Simulation summary

| crystal | symmetry | case | experimental value | theory | remark | result |
|---|---|---|---|---|---|---|
| trigonal Hf3TaS5Te3 | P3m1 | - | - | r²SCAN+rVV10 | - | calculated band-gap energy 0.00 eV |
| hexagonal molybdenum tribromide | P63/mcm | at 300 K | - | r²SCAN+U+rVV10 | - | κph 3.9 W/mK; lattice thermal conductivity κ_pure of isotopically pure material 4.1 W/mK; phonon thermal conductivity κph in grains of size 100 nm 3.1 W/mK; lattice component of thermal diffusivity 2.9 mm²/s; CV 1.33 MJ/(m³ K); heat-capacity-weighted anharmonic linewidth-to-frequency ratio in percent 1.4 |
| tetragonal Sr2MgAg4Ga3 | P-4m2 | - | - | optB86b-vdW | - | atomic volume 22.3 Å^3/atom |
| (11-20)-oriented rhombohedral Ba6SrZr(BO3)6 surface | R-3 | terminated by half a plane of Ba2O2, with Ba beneath | - | DFT (r2SCAN) | - | occupied surface-state energy relative to the VBM 0.28 eV; isotropic part of the surface stress tensor (positive for tension) 0.6 N/m |
| NaI(110) deposited on Ca2Sn(100) | - | - | - | r²SCAN+rVV10 | - | work of separation 0.543 J/m2; closest atomic contact across the interface 3.08 Å; interface dipole 0.444 eV |
| triclinic Yb2SiO4(CO3) | P-1 | - | - | DFT (r2SCAN) | - | E_hull 0.0 meV atom⁻¹; atomisation energy per atom 6.18 eV per atom; density 6.79 g/cm3; ΔEf with SOC -2.906 eV per atom |
| orthorhombic Er3Ga5 | Pnma | - | - | DFT (r2SCAN) | - | erbium 5d occupation number per atom 2.2; occupied Er 5d band centre relative to EF -2.11 eV; gallium 4s occupation number per atom 1.1; occupied Ga 4s band centre relative to EF -6.27 eV; gallium 4p occupation number per atom 2.1; occupied Ga 4p band centre relative to EF -2.76 eV |
| monoclinic CsHf2Cl9 | P2/c | - | - | r²SCAN+rVV10 | - | E_hull 0.0 meV atom⁻¹; atomisation energy per atom 4.43 eV per atom; density 3.95 g/cm3; ΔEf with SOC -2.262 eV per atom |
| orthorhombic terbium manganite | - | - | - | r²SCAN+U | - | ratio of bulk modulus to shear modulus 2.20; longitudinal sound velocity vL 6.06 km/s; shear-wave speed cs 3.22 km/s; Debye sound velocity vD 3.60 km/s; characteristic Debye temperature Θ 476 K; theoretical minimum κL 1.4 W/mK |
| rhombohedral Ca6Al7 | R-3m | - | - | DFT (r2SCAN) | - | Al–Al nearest-neighbor distance 2.87 Å; Ca–Ca nearest-neighbor distance 3.18 Å |
| (010)-oriented orthorhombic Mn2Co3Al surface | Cmmm | - | - | DFT (r2SCAN) | - | γ_surf 2.31 J/m2 |
| tetragonal HfAuGa2 | P4/mmm | - | - | DFT (r2SCAN) | - | shear modulus G 51.9 GPa; Young's modulus E 138 GPa; ν 0.33; density 12.5 g/cm3; bulk modulus B 132 GPa; universal anisotropy factor AU 0.38 |
| tetragonal Y3Al2 | P4/mbm | - | - | DFT (r2SCAN) | - | absorption cross section per particle volume (C_abs/V) for a small sphere immersed in water, 400 to 700 nm 26 μm²/μm³; absorption cross section per particle volume (C_abs/V) for a small sphere immersed in water, 700 to 1350 nm 6.1 μm²/μm³ |
| tetragonal Ba5Sb2OSe | P4/mmm | valence-band holes | - | r²SCAN + spin-orbit coupling | The undoped crystal's own electrons and holes change the coefficient by 10 μV/K or more up to 10¹⁸ per cm³ at 900 K, and the second set's often at heavier doping and lower temperature too. Those values hang on the gap, and on giving electrons and holes the same relaxation time. r2SCAN usually makes a gap too narrow | thermopower at 900 K for a doping level of 1e+18 cm⁻³ 367 μV K⁻¹; thermopower at 900 K for a doping level of 1e+19 cm⁻³ 331 μV K⁻¹; thermopower at 900 K for a doping level of 1e+20 cm⁻³ 158 μV K⁻¹; thermopower at 900 K for a doping level of 1e+21 cm⁻³ 73 μV K⁻¹ |
| tetragonal Cu2GaAlS4 | I-4 | - | - | DFT (r2SCAN) | - | specific heat (300 K) 0.505 J/g·K |
| trigonal barium zincate | P3121 | - | - | PBEsol, with HSE06's band energies | - | acoustic-phonon resistivity share ρac/ρ for electrons (nearest 5%) 5 %; electron momentum relaxation time 15 fs; electron mobility along the highest-mobility axis (full matrix elements) 72 cm² V⁻¹ s⁻¹; magnitude of the Seebeck coefficient at an electron concentration of 10¹⁸ cm⁻³ in that model 330 μV K⁻¹; conduction-band density-of-states mass from the HSE06 band structure 0.39 m_e; electron mobility perpendicular to the c axis in a tetragonal, trigonal or hexagonal crystal 62 cm² V⁻¹ s⁻¹ |
| orthorhombic Ca3Mn2O7 | Cmc21 | - | - | DFT (r2SCAN) | - | magnetic moment 0.00 μ_B/atom |
| TiCr2 | Fd-3m | +1% uniaxial strain along [111], other dimensions held | - | hybrid DFT (HSE06) | without LO-TO splitting | highest Γ-point phonon frequency 400 cm⁻¹ |
| trigonal ZrMnFe | P3m1 | - | - | PBEsol+DMFT at 600 K with a fixed double counting | - | smaller of the magnetic-ion shares of the valence and conduction band edge states in DMFT, taken as 0 when no gap exists or a wide band sets it 0.00 % |
| hexagonal Ta4GaC2S | P-6m2 | - | - | DFT (r2SCAN) | metallic, and in good metals electrons carry most of the heat | ratio of bulk modulus to shear modulus 1.85; longitudinal sound velocity vL 5.32 km/s; shear-wave speed cs 2.98 km/s; Debye sound velocity vD 3.32 km/s; characteristic Debye temperature Θ 411 K; theoretical minimum κL 1.1 W/mK |
| MgV2O2F6 | C2 | - | - | r²SCAN+U | - | calculated band-gap energy 1.60 eV |
| tetragonal Ba2CoGe2O7 | P-421m | - | saturation moment per atom = 0.275 μB (in a saturating field, in the basal plane, 4 K, magnetization) | r²SCAN+U | - | magnetic moment 0.00 μ_B/atom |
| orthorhombic Ba2GeS4 | Pnma | - | density = 4.185 g/cm³ (orthorhombic, calculated from X-ray cell) | r²SCAN+rVV10 | - | E_hull 15 meV atom⁻¹; atomisation energy per atom 4.70 eV per atom; density 4.20 g/cm3 |
| monoclinic Sc2Se2S | C2/m | - | - | DFT (r2SCAN) | - | ratio of bulk modulus to shear modulus 1.64; longitudinal sound velocity vL 5.01 km/s; shear-wave speed cs 2.91 km/s; Debye sound velocity vD 3.23 km/s; characteristic Debye temperature Θ 334 K; theoretical minimum κL 0.73 W/mK |